First-principles data

At the r²SCAN+rVV10 level, Pb8Tb18MgI18 (P-3m1) shows a volume per atom of 35.2 A^3/atom.
At the optPBE-vdW level, triclinic CdHg5S2Se4 (P1, #1) (ε_biax = +1% in the (001) plane) shows a volume per atom of 30.0 A^3/atom.
According to BLYP, Ti5NbIr6 (Immm) has a volume per atom of 15.8 A^3/atom.
At the r²SCAN level, rhombohedral Cu4Sn2S5 (R-3m, #166) shows a volume per atom of 18.9 A^3/atom.
According to r²SCAN, monoclinic ordered Mg0.5Hg0.5S (Cm, #8) has a volume per atom of 24.3 A^3/atom.
At the r²SCAN+rVV10 level, hexagonal magnesium boron nitride shows a volume per atom of 12.3 A^3/atom. Measurements on Mg3BN3 (P63/mmc) find a volume of 12.46 Å³/atom (diffraction).
At the r²SCAN+rVV10 level, pyrite-type MgSe2 shows a volume per atom of 22.2 A^3/atom.
At the r²SCAN level, tetragonal PdCrO4 (I4_1md, #109) shows a volume per atom of 10.0 A^3/atom.
According to MACE-MPA-0 (machine-learned potential), tetragonal WCo2Ni (P4/mmm, #123) has a volume per atom of 11.7 A^3/atom.
At the WC level, HgSbAs (R3m) shows a volume per atom of 24.1 A^3/atom.
According to r²SCAN, tetragonal Zr3Mn2Ni (P4/mmm, #123) has a volume per atom of 18.0 A^3/atom.
At the r²SCAN level, L12 VRh3 (uniaxial strain ε = +0.75% along [111]) shows a volume per atom of 13.5 A^3/atom. In experiments on unstrained VRh3 (Pm-3m), the volume is 13.66 Å³/atom (diffraction).
At the r²SCAN+U level, tetragonal MnCrGeO6 (P4_2nm, #102) shows a volume per atom of 9.3 A^3/atom.
According to r²SCANh, rhombohedral ordered Mg0.2Hg0.4Zn0.4O (R3m, #160) has a volume per atom of 13.6 A^3/atom.
According to r²SCAN+rVV10, InCmSe2 (R-3m) has a volume per atom of 29.1 A^3/atom.
According to r²SCAN, BaLa4Y4 (I4/mmm) has a volume per atom of 37.1 A^3/atom.
According to HSE06+D3, tetragonal carbon disulfide (P4_2/mnm, #136) has a volume per atom of 31.0 A^3/atom.
At the r²SCAN level, tetragonal Ti3TaIn2 (P4/mmm, #123) shows a volume per atom of 18.6 A^3/atom.
According to r²SCAN, Zr2NiIr (Amm2) has a volume per atom of 17.6 A^3/atom.
At the PBEsol level, orthorhombic MgLaAgSi2 (F222, #22) shows a volume per atom of 19.8 A^3/atom.
According to HISS, rhombohedral SrAg2Ga (R-3m, #166) has a volume per atom of 25.1 A^3/atom.
According to PET-OMat-S (machine-learned potential), orthorhombic Fe5As4 (Imm2, #44) has a volume per atom of 13.9 A^3/atom.
According to r²SCAN, rhombohedral Ba2CuO2Cl (R-3m, #166) has a volume per atom of 25.0 A^3/atom. In the lab, Ba2CuO2Cl (R-3m) shows a volume of 24.99 Å³/atom (diffraction).
At the r²SCAN level, PdTeSe (Pmn21) shows a volume per atom of 23.4 A^3/atom.
According to r²SCAN, rhombohedral LaPdCuAl (R3m, #160) has a volume per atom of 20.6 A^3/atom.
At the r²SCAN level, rhombohedral CaIn2GeO6 (R-3, #148) (R-3-type order, 40% pairs of dissimilar atoms) shows a volume per atom of 13.3 A^3/atom.
According to r²SCAN, tetragonal Y2SiSe (P4/mmm, #123) has a volume per atom of 24.5 A^3/atom.
According to r²SCANh, zincblende copper(I) fluoride has a volume per atom of 13.7 A^3/atom.
According to r²SCAN, Na2Li2PdO4 (C2/m) has a volume per atom of 10.5 A^3/atom.
At the HSEsol level, orthorhombic ordered Ge0.625Si0.375SeS (P222, #16) shows a volume per atom of 34.9 A^3/atom.
At the r²SCAN+U level, Sr8Ti5Re3O24 (Pm-3m) shows a volume per atom of 12.2 A^3/atom.
At the r²SCAN level, tetragonal magnesium indium telluride (I4/m, #87) shows a volume per atom of 36.2 A^3/atom.